First-principles data

Compound & Symmetry & Case & Theory & Result & experiment \\
\hline
iodargyrite (silver(I) iodide) & - & - & DFT (PBEsol) & cell parameter a 4.559 Å; c lattice constant 7.449 Å; ρ$_{calc}$ 5.815 g/cc; mean nearest-neighbour (NN) spacing 2.792 Å & a = 4.59, c = 7.53 Å (wurtzite, X-ray diffraction), density = 5.69 g/cm³ (iodargyrite) \\
In2GaPAs2 & P3m1 & Pb substituting for In (next to 4 As), 1 in 8 & DFT (PBEsol) & cell parameter a 4.176 Å; c lattice constant 10.30 Å; average bond length at the dopant site (4 nearest neighbors) 2.719 Å; change in average atomic volume 1.714 % & - \\
Cu3Au-type Pt$_3$In & - & - & DFT (PBEsol) & cell parameter a 3.993 Å; ρ$_{calc}$ 18.26 g/cc; mean nearest-neighbour (NN) spacing 2.823 Å; minimum first-shell distance around In 2.823 Å; distance from indium to the furthest atom in its first coordination sphere 2.823 Å & a = 3.99 Å (Cu3Au type), density = 18.33 g/cm³ (yixunite, given as specific gravity) \\
θ-tantalum mononitride & P$\bar{6}$m2, no. 187 & - & DFT (PBEsol) & cell parameter a 2.926 Å; c lattice constant 2.873 Å; ρ$_{calc}$ 15.19 g/cc; mean nearest-neighbour (NN) spacing 2.218 Å & a = 2.934, c = 2.883 Å (powder XRD refinement); TaN (hexagonal, P-62m): density = 14.1 g/cm³ (directly measured, not X-ray density) \\
ordered In$_{0.8}$Al$_{0.2}$P & Cm, no. 8 & - & DFT (PBEsol) & cell parameter a 7.099 Å; unit-cell parameter b 4.099 Å; c lattice constant 16.90 Å & - \\
MoSe$_2$ (molybdenum(IV) selenide) & - & 2D sheet & DFT (PBE) & cell parameter a 3.287 Å; unit-cell parameter b 5.957 Å; mean nearest-neighbour (NN) spacing 2.548 Å; separation of the outermost nuclei along the surface normal 3.742 Å; minimum first-shell distance around Se 2.514 Å; distance from selenium to the furthest atom in its first coordination sphere 2.649 Å & - \\
PtSTe & P3m1, no. 156 & - & PBE+D3(BJ) & cell parameter a 3.838 Å; c lattice constant 4.727 Å & - \\
NaSn$_2$As$_2$ (sodium tin arsenide) & R$\bar{3}$m, no. 166 & +1.5% equibiaxial strain in (0001) & r2SCAN meta-GGA & cell parameter a 4.088 Å; c lattice constant 27.40 Å; ρ$_{calc}$ 5.154 g/cc; mean nearest-neighbour (NN) spacing 2.788 Å; minimum first-shell distance around Sn 2.711 Å; distance from tin to the furthest atom in its first coordination sphere 2.711 Å & unstrained NaSn2As2 (trigonal layered, SnAs bilayers, R-3m): a = 4.004, c = 27.594 Å (hexagonal setting, powder XRD) \\
B2NP & Amm2 & -3% uniaxial strain along [100] & PBE+D3(BJ) & cell parameter a 2.785 Å; unit-cell parameter b 3.266 Å; c lattice constant 9.014 Å; ρ$_{calc}$ 2.698 g/cc; mean nearest-neighbour (NN) spacing 1.547 Å; minimum first-shell distance around P 1.825 Å & - \\
AlB2-type scandium diboride & - & - & DFT (PBEsol) & cell parameter a 3.126 Å; c lattice constant 3.484 Å; ρ$_{calc}$ 3.749 g/cc; mean nearest-neighbour (NN) spacing 2.039 Å; minimum first-shell distance around B 1.805 Å; distance from boron to the furthest atom in its first coordination sphere 1.805 Å & a = 3.142, c = 3.508 Å (single crystal, 213 K, single-crystal X-ray diffraction), density = 3.67 g/cm³ (AlB2 type, 298 K) \\
HAlO2 & Pmn21 & - & DFT (PBEsol) & cell parameter a 2.843 Å; unit-cell parameter b 4.183 Å; c lattice constant 4.706 Å; ρ$_{calc}$ 3.560 g/cc; mean nearest-neighbour (NN) spacing 1.363 Å & a = 2.83 Å (single crystal, 295 K, single-crystal X-ray diffraction, on the paper's own axes), density = 3.533 g/cm³ (δ) \\
zinc-blende ZnS & - & - & DFT (PBE) & cell parameter a 5.452 Å; ρ$_{calc}$ 3.995 g/cc; mean nearest-neighbour (NN) spacing 2.361 Å; minimum first-shell distance around Zn 2.361 Å; distance from zinc to the furthest atom in its first coordination sphere 2.361 Å & a = 5.409 Å (β, 300 K), density = 4.1 g/cm³ (sphalerite) \\
rhombohedral elemental antimony & - & - & DFT (PBEsol) & cell parameter a 4.320 Å; c lattice constant 11.07 Å; ρ$_{calc}$ 6.780 g/cc; mean nearest-neighbour (NN) spacing 2.926 Å; minimum first-shell distance around Sb 2.926 Å; distance from antimony to the furthest atom in its first coordination sphere 3.300 Å & a = 4.308, c = 11.274 Å, density = 6.684 g/cm³ (metallic, hexagonal) \\
Al-Cu compound AlCu & P6$_3$/mmc, no. 194 & - & DFT (PBEsol) & cell parameter a 2.748 Å; c lattice constant 8.079 Å; ρ$_{calc}$ 5.692 g/cc; mean nearest-neighbour (NN) spacing 2.568 Å & AlCu (body-centered orthorhombic): density = 5.13 g/cm³ \\
Ag$_2$H$_2$PCl & Pm, no. 6 & -1% equibiaxial strain in (100) & PBE+D3(BJ) & cell parameter a 3.791 Å; unit-cell parameter b 4.541 Å; c lattice constant 6.152 Å; ρ$_{calc}$ 4.559 g/cc; mean nearest-neighbour (NN) spacing 1.679 Å; minimum first-shell distance around Cl 1.414 Å & - \\
HfGeO$_4$ (hafnium germanate) & Pmn2$_1$, no. 31 & - & DFT (PBEsol) & cell parameter a 3.834 Å; unit-cell parameter b 6.149 Å; c lattice constant 9.017 Å; ρ$_{calc}$ 4.924 g/cc; mean nearest-neighbour (NN) spacing 1.828 Å; minimum first-shell distance around Hf 1.916 Å & - \\
anatase titania & I4$_1$/amd, no. 141 & under an applied pressure of 4.5 GPa & DFT (PBEsol) & cell parameter a 3.761 Å; c lattice constant 9.395 Å; ρ$_{calc}$ 3.992 g/cc; mean nearest-neighbour (NN) spacing 1.918 Å; minimum first-shell distance around O 1.918 Å; distance from oxygen to the furthest atom in its first coordination sphere 1.971 Å & TiO2 (anatase, I41/amd) at ambient pressure: a = 3.785, c = 9.514 Å, density = 3.8 g/cm³ (specific gravity) \\
NaN$_3$ (sodium azide) & R$\bar{3}$m, no. 166 & - & DFT (PBEsol) & cell parameter a 3.644 Å; c lattice constant 15.28 Å; ρ$_{calc}$ 1.843 g/cc; mean nearest-neighbour (NN) spacing 1.513 Å & a = 3.646, c = 15.223 Å (diffraction), density = 1.846 g/cm³ (F5_1, trigonal) \\
Al (aluminium) & - & - & DFT (PBEsol) & cell parameter a 4.012 Å; ρ$_{calc}$ 2.775 g/cc; mean nearest-neighbour (NN) spacing 2.837 Å; average distance between Al and its 12 nearest neighbours 2.837 Å & a = 4.049 Å (fcc), density = 2.7 g/cm³ (fcc) \\
SnSi$_2$Ge$_3$ & P3m1, no. 156 & - & DFT (PBE) & cell parameter a 4.087 Å; c lattice constant 20.32 Å; ρ$_{calc}$ 4.437 g/cc; mean nearest-neighbour (NN) spacing 2.472 Å; minimum first-shell distance around Sn 2.584 Å; distance from tin to the furthest atom in its first coordination sphere 2.682 Å & - \\
GeSi$_2$O$_6$ & C2, no. 5 & Ga-for-Si substitution, Ga doping level: 12.5% & r2SCAN meta-GGA & cell parameter a 8.689 Å; unit-cell parameter b 4.947 Å; c lattice constant 5.505 Å; average bond length at the dopant site (4 nearest neighbors) 1.815 Å; change in average atomic volume 1.815 % & - \\
BaAgAs & P63/mmc & - & DFT (PBEsol) & cell parameter a 4.564 Å; c lattice constant 8.877 Å; ρ$_{calc}$ 6.638 g/cc; mean nearest-neighbour (NN) spacing 2.905 Å; average distance between As and its 3 nearest neighbours 2.635 Å & a = 4.613 Å (X-ray diffraction) \\
calcite-type InBO3 & R-3c & - & DFT (PBEsol) & cell parameter a 4.856 Å; c lattice constant 15.45 Å; ρ$_{calc}$ 5.484 g/cc; mean nearest-neighbour (NN) spacing 1.540 Å & a = 4.78, c = 15.49 Å (G0_1 (calcite type)) \\
wurtzite Si$_{0.5}$Ge$_{0.5}$ & - & +3.6% equibiaxial strain in (0001) & r2SCAN meta-GGA & cell parameter a 4.044 Å; c lattice constant 6.402 Å; ρ$_{calc}$ 3.690 g/cc; mean nearest-neighbour (NN) spacing 2.425 Å; minimum first-shell distance around Ge 2.425 Å; distance from germanium to the furthest atom in its first coordination sphere 2.460 Å & - \\